Simulation summary

MgBeSi2N4 [Pc] by DFT-r2SCAN → ρ 3.19 g/cm3, formation energy with respect to competing phases 43 meV/atom, E_coh per atom 5.59 eV per atom
hexagonal Ca1 Pb1 Pt2 [P6₃/mmc] by r²SCAN+rVV10 → E_form -0.6 eV per atom
wurtzite GaN [P63mc], -3% biaxial strain in the (0001) plane by Tersoff (force field) → volume 11 Å³ per atom [observed: unstrained GaN (P63mc): volume = 11.52 Å³/atom (diffraction)]
orthorhombic Ca2 Mn1 O3 [Pmmn] by r²SCAN+U → ρ 3.96 g/cm3, formation energy with respect to competing phases 18 meV/atom
orthorhombic Fe1 Mg1 Ni1 O4 [Imma] by r²SCAN+U → calculated E_g^dir 0.49 eV
tetragonal Li4 Mo1 O5 [I4/m] by DFT-r2SCAN → bulk modulus K 98 GPa
monoclinic Ge9 Si2 Sn1 [Cm] by DFT-r2SCAN → calculated VBM–CBM gap 0.4 eV
hexagonal Ag1 In1 [P-6m2] by PBE+D3(BJ) → density of states within about 0.2 eV of the Fermi energy 0.271 states/eV per atom, avg. Fermi velocity v_F 11.72 10⁵ m/s, isotropically averaged Drude plasma energy 7.513 eV, ab-plane unscreened plasma frequency 7.574 eV, Drude plasma frequency for light polarized along c 7.391 eV, ⟨ρλ⟩ (orientational average) 11.27 10⁻¹⁶ Ω m²